Computed values

We ran B3LYP on caesium antimony bromide (Cs3Sb2Br9) (P-3m1) (structure relaxed with r2SCAN+rVV10) and found that its calculated smallest direct band-gap energy E_g,dir is 2.85 eV. Measurements on it find an optical gap of 2.66 eV (powder, exciton absorption peak).

When SrYIn (Pnma) is calculated with HSE06, the calculated smallest direct band-gap energy E_g,dir is 0.22 eV, the calculated band gap with SOC is 0.21 eV and the calculated minimum vertical band gap in the presence of SOC is 0.22 eV.